DFT results

Calculations on Mg3P2 (P-3m1) with GGA-PBEsol yield a directional harmonic mean hole mass ⟨1/mh*⟩⁻¹ of 0.295 m_e, a shear modulus (VRH average) of 30.16 GPa, a VRH Young's modulus of 78.24 GPa, a C11 of 118.0 GPa and a C12 of 55.68 GPa.
Calculations on Li2GdAlS4 (I-42m) with r²SCAN yield a site magnetic moment (max.) of 7.01 Bohr magnetons, a magnetic polarization J of 0.00 T and an energy of the lowest non-ferromagnetic order relative to the ferromagnetic state of -3.3 meV per magnetic atom.
With r2SCAN+U, we obtain for MnF4 (P4332, cubic) a G-modulus of 14 GPa and an elastic modulus of 33 GPa.
Calculations on rutile-type IrO2 with GGA-PBEsol yield a N(E) within ~0.2 eV of EF of 0.468 states/eV per atom, a free-carrier plasma energy averaged over all directions of 3.958 eV, a basal-plane Drude plasma energy ħω_p of 4.273 eV, a Drude plasma energy ħω_p along the c axis of 3.237 eV, a direction-averaged resistivity scaling figure of merit (ρ0λ) of 11.82 10⁻¹⁶ Ω m² and a resistivity–mean free path product in the basal plane of 10.56 10⁻¹⁶ Ω m².
With r2SCAN+rVV10, we obtain for the TlZrTeSe(10-12) surface (P3m1, trigonal) (remark: perhaps lowered by a distortion) a surface energy σ of 0.34 J m-2.
Calculations on double perovskite Sr2NiTeO6 (C2/m, monoclinic) with PBEsol+DMFT at 600 K yield a magnetic-ion contribution to the states at the poorer edge of that gap of 0.0 %.
Calculations on the Li4Mg(100) surface (C2/m, monoclinic) (20.5 Å film) with GGA-PBEsol yield a vacuum work function of 3.08 eV.
With GGA-PBEsol, we obtain for AlPSe4 (I-4, tetragonal) a C33 of 35.17 GPa, a C44 of 23.49 GPa, a Voigt-Reuss-Hill Poisson ratio ν_VRH of 0.234, an isotropic aggregate VP of 3.132 km s⁻¹, a vt (polycrystal) of 1.847 km s⁻¹ and a Debye temperature from elastic constants of 207.2 K.
With DFT-LDA, we obtain for WMoO4 (Cm) (at 3 GPa) a directional harmonic mean hole mass ⟨1/mh*⟩⁻¹ of 0.420 m_e.
Calculations on Li2ZrN2 (P-3m1, trigonal) (-1% uniaxial strain along [11-20]) with GGA-PBEsol yield an atomic volume of 9.9 Å^3/atom.
Calculations on GaF3 (R-3c) with GGA-PBE yield an atomic volume of 12.5 Å^3/atom. In the lab, it shows a volume of 11.77 Å³/atom (293 K, diffraction).
With r²SCAN, we obtain for FeNiB2 (Amm2, orthorhombic) a D_calc of 7.10 g/cc, an energy relative to the most stable decomposition products of -7 meV atom⁻¹, a cohesive energy per atom of 5.69 eV per atom and a DOS(EF) of 0.28 per eV per atom.
With r2SCAN+rVV10, we obtain for LiInI4 (I-4) a D_calc of 4.38 g/cc, an energy relative to the most stable decomposition products of 1 meV atom⁻¹ and a cohesive energy per atom of 2.54 eV per atom.
With G0W0 with spin-orbit coupling, we obtain for TlSeH (P21/m, monoclinic) a computed E_gap of 1.70 eV.
Calculations on SrSbSe2F (P21/c, monoclinic) with r2SCAN+rVV10 with independent particles and HSE06's gap, where absorption reaches 1 per μm yield a photon energy at which the absorption coefficient reaches 1 μm⁻¹ of 1.28 eV.
Calculations on LuTiGe (P4/nmm, tetragonal) with r²SCAN yield a net magnetization of 0.17 μB/atom.